First-principles data

At the r2SCAN meta-GGA level, Al2GeNa2Sb (space group P4mm, tetragonal) shows an absolute reflectance anisotropy between polarizations at 633 nm of 7 points.
At the r2SCAN meta-GGA level, La2AgAuSi2 (space group C2/m) shows an incompressibility of 87 GPa.
According to r2SCAN+rVV10, a TaN (10-11) (P-62m)/Cu3TaS4 (110) (P-43m) stack (remark: this method failed a lab check: work of separation) has an interfacial work of separation of 1.42 J/m².
At the r2SCAN meta-GGA level, α-AlF3 (space group R-3c, rhombohedral) shows an in-plane electron effective mass m*_ab of 0.56 mₑ and a m_e* along c of 0.55 mₑ.
According to r2SCAN+U, CeHg2I8Rb (space group P-1, triclinic) has an E_form of -1.0 eV/atom.
According to the study of a defect in HSE06 (with r2SCAN+rVV10's lattice and size correction), a H interstitial defect in CaCdO12Pd2Sn4 (space group Pmmm, orthorhombic) has a HSE06 formation energy of H_i⁺ at the VBM (H2 gas reference) of 0.79 eV.
When CuMnO2 (C2/m) is measured, the bulk modulus is 116 GPa (monoclinic distorted delafossite, powder, synchrotron XRD in diamond anvil cell). According to BLYP, Reuss's bound, as under hydrostatic pressure, CuMnO2 (space group C2/m) has an incompressibility of 62 GPa.
According to RPBE, Ag4InMg(001) surface (space group C2/m, monoclinic) has a RPBE-calculated hydrogen adsorption energy ΔE_H* of 0.21 eV.
At the r2SCAN meta-GGA level, GaO6Tb3 (space group Cmc21, orthorhombic) shows a highest lattice vibrational frequency of 683 cm^-1, a highest Γ-point LO phonon wavenumber of 683 cm^-1, a mean phonon frequency of 325 cm^-1, a Debye temperature Θ_D based on the mean phonon frequency ⟨ω⟩ of 624 K, a largest phonon band gap of 28 cm^-1 and a phonon zero-point energy E_ZP of 60.5 meV/atom.
According to r2SCAN meta-GGA, Nb3WB4 (space group Pm) has a maximum ρλ over the transport axes of 15.6 ×10⁻¹⁶ Ω m².
According to r2SCAN+rVV10, AlCuSe4Si (space group I-4, tetragonal) has a magnetic moment of 0.0 Bohr magnetons per atom.
At the r2SCAN+rVV10 level, Pnnm NiSb2(101) on P42/mnm FeGa3(001) shows a shortest interatomic distance across the interface of 2.36 angstrom and an interfacial dipole shift of 0.63 eV.